Computed values

Q: What does HSE06 give for a V_S center in wurtz-stannite Ag2CdSiS4 (Wyckoff position 2a (0, 0.39, 0.87))?
A: The E(0/2+) - E_VBM is 0.66 eV, the E_CBM - E(0/2+) is 1.54 eV, the E(−/0) - E_VBM is 1.84 eV and the E_CBM - E(−/0) is 0.36 eV.

Q: What does r²SCAN give for Ca2Rh2O7 [Fd-3m]?
A: The stiffness matrix element C11 is 249 GPa, the stiffness matrix element C12 is 119 GPa and the stiffness matrix element C44 is 91.9 GPa.

Task: estimate the r2SCAN+rVV10 result for SnCl2·2H2O [P2_1/c].
Answer: Sn 5s orbital occupancy per atom 1.9, Sn 5s-band center vs. VBM (occupied states) -3.85 eV, Sn 5p orbital occupancy per atom 1.1, Sn 5p-band center vs. VBM (occupied states) -2.45 eV, O 2p orbital occupancy per atom 5.0 and O 2p-band center vs. VBM (occupied states) -5.05 eV

Q: What does r²SCAN give for Cu2InAlSeS3 [P1] (remark: signs depend on the cell's orientation)?
A: The electro-optic coefficient r23 is 1.59 pm/V, the electro-optic coefficient r42 is 1.51 pm/V, the electro-optic coefficient r41 is -1.27 pm/V, the electro-optic coefficient r52 is -1.25 pm/V, the electro-optic coefficient r63 is -1.22 pm/V and the electro-optic coefficient r22 is 0.93 pm/V.

Task: estimate the r2SCAN+rVV10 result for SnS [P2_12_12_1].
Answer: conduction-band effective mass along b 0.33 m0, me* along c 0.42 m0 and electron effective mass me* along the a direction 0.67 m0
Experiment gives SnS (orthorhombic, Pnma) an electron mass of 0.45 m_e (density-of-states).

Task: estimate the HSE06 result for Ca2Ag5F12 [P-1].
Answer: theoretical band gap 1.7 eV

Task: estimate the r²SCAN result for CaNiSi3 [Cmmm].
Answer: stiffness matrix element C44 71.8 GPa, stiffness matrix element C55 59.3 GPa and stiffness matrix element C66 83.4 GPa

Task: estimate the r2SCAN+U result for SrV(AsO4)2 [C2/m] (remark: has imaginary modes; without LO-TO splitting).
Answer: ω_max(Γ) 926 cm⁻¹

Task: estimate the r2SCAN+rVV10 result for Pnma BaCu2Se2(001) on P-1 In4Sn3O12(001).
Answer: work of separation per unit area 1.39 J/m2, shortest nearest-neighbor distance across the interface 1.89 angstrom and interfacial dipole -0.45 eV

Task: estimate the r²SCAN result for Au8Zn3Al2 [Cmmm].
Answer: product of resistivity and electron mean free path along the least favourable axis 13.1 ×10⁻¹⁶ Ω m²

Task: estimate the r²SCAN result for Mg2Zn3Se4Te [R3m] (uniaxially strained by -3.6% along [1-100]).
Answer: lowest zone-center optical phonon frequency (negative if imaginary) 26.24 cm⁻¹

Task: estimate the r2SCAN+rVV10 result for C4H20N18O2 [P-1].
Answer: average volume per atom 8 Å^3/atom

Task: estimate the r2SCAN+rVV10 result for a-As21Ge44Se35 (remark: a learned potential made the glass; this method failed its lab check; its conductivities tend to be low).
Answer: AF thermal conductivity at 100 K 0.185 W/mK, AF thermal conductivity at 150 K 0.199 W/mK, AF thermal conductivity at 200 K 0.206 W/mK, AF thermal conductivity at 250 K 0.209 W/mK, AF thermal conductivity at 400 K 0.213 W/mK and AF thermal conductivity at 500 K 0.213 W/mK

Task: estimate the HSE06 result for an Al_i center in a-O0.6667Hf0.1667Si0.1667 (remark: this method missed its lab check; a learned potential made the glass; only 3 of 6 sites gave a value).
Answer: standard deviation over sites of the vertical charge transition level above the VBM, charge +2 to +1 0.26 eV

Task: estimate the DD-r2SCANH result for a Te_Sn center in La2Sn2O7 pyrochlore (substitution level 1/8).
Answer: theoretical widest gap in the density of states around EF 3.626 eV and theoretical energy of the lowest unoccupied state relative to the highest occupied state 3.626 eV
In the lab, undoped La2Sn2O7 (pyrochlore, Fd-3m) shows a band gap of 4.3 eV.

Task: estimate the r2SCAN+rVV10 result for the (111) surface of CsHg3Bi [I4mm].
Answer: E_surf 0.4 J/m2

Q: What does r²SCAN give for Zn3HgSSe3 [Pm]?
A: The E_f is -0.7 eV atom⁻¹.

Q: What does PET-OMAD-S+D3(BJ) (machine-learned potential) give for Al6As5Sb [C222]?
A: The Voigt–Reuss–Hill shear modulus is 34.87 GPa, the aggregate Young's modulus Y (VRH) is 89.50 GPa, the Voigt-Reuss-Hill Poisson ratio ν_VRH is 0.283, the empirically estimated Vickers hardness is 5.266 GPa, the polycrystalline longitudinal sound velocity is 5.415 km s⁻¹ and the aggregate shear-wave velocity VS is 2.978 km s⁻¹.

Task: estimate the r2SCAN+rVV10 with HSE06 band edges result for the TiSi2 (010) (Cmcm)/cubic MgAl2O4 (100) contact (remark: this method failed a lab check: a barrier's change between two metals on one substrate).
Answer: n-type barrier height 2.53 eV and p-type barrier height 4.74 eV

Q: What does LDA give for Cr2PdTe6 [P-31m]?
A: The density of states within about 0.2 eV of the Fermi energy is 0.443 states/eV per atom, the spin polarisation near the Fermi level is 38.13 % and the max. atomic spin moment ms is 2.618 μ_B.

Q: What does r²SCAN give for Ir5Pt4 [I4/mmm]?
A: The stiffness matrix element C11 is 521 GPa, the stiffness matrix element C12 is 203 GPa, the stiffness matrix element C13 is 241 GPa, the stiffness matrix element C33 is 492 GPa, the stiffness matrix element C44 is 149 GPa and the stiffness matrix element C66 is 118 GPa.

Q: What does r2SCAN+rVV10 give for Ag2HgGeTe3S [Cm]?
A: The stiffness matrix element C46 is -0.7 GPa.

Task: estimate the r²SCAN result for MgSc4Se5 [I4/m].
Answer: σ_abs/V for a small spherical nanoparticle in water at λ = 400–700 nm 26 μm²/μm³ and σ_abs/V for a small spherical nanoparticle in water at λ = 700–1350 nm 17 μm²/μm³

Task: estimate the r²SCAN result for Pt5InTe [P4/mmm].
Answer: average atomic basin volume of platinum from Bader analysis 18.5 Å^3, average atomic basin volume of indium from Bader analysis 12.7 Å^3 and average atomic basin volume of tellurium from Bader analysis 18.9 Å^3

Q: What does r²SCAN give for β1-NiZn [P4/mmm]?
A: The average volume per atom is 12 Å^3/atom.
When it is measured, the volume is 12.19 Å³/atom (diffraction).

Q: What does r²SCAN give for the (11-20) surface of CdGaPS [R3m] (CdGaPS-terminated, with CdGaPS beneath)?
A: The isotropic part of the surface stress tensor (positive for tension) is 0.6 N/m.

Q: What does r²SCAN give for the (001) surface of MnAl3 [I4/mmm] (ending in MnAl over 2 Al)?
A: The vacuum work function is 4.5 eV.

Task: estimate the r²SCAN result for Mg5STe4 [I-4].
Answer: mh* (harmonic average over directions) 0.641 m0

Q: What does MACE-MPA-0 (machine-learned potential) give for Hf4NbZn5 [P4/mmm] (remark: without LO-TO splitting)?
A: The ω_max(Γ) is 178 cm⁻¹.

Q: What does r2SCAN+rVV10 give for Cs4NaCe3Se8 [R-3m]?
A: The average volume per atom is 34 Å^3/atom.

Q: What does r2SCAN with HSE06's shift give for a-SiAlOxNy (Si:Al = 84:16, O:N = 41:59) (remark: a learned potential made the glass)?
A: The theoretical optical gap E_opt from Tauc extrapolation is 5.15 eV and the n (λ = 633 nm) is 1.849.

Q: What does r²SCAN give for La2CuAu3Al4 [P-4m2]?
A: The imaginary part of the interband dielectric function at 3 eV is 7.4 and the imaginary part of the interband dielectric function at 5 eV is 8.9.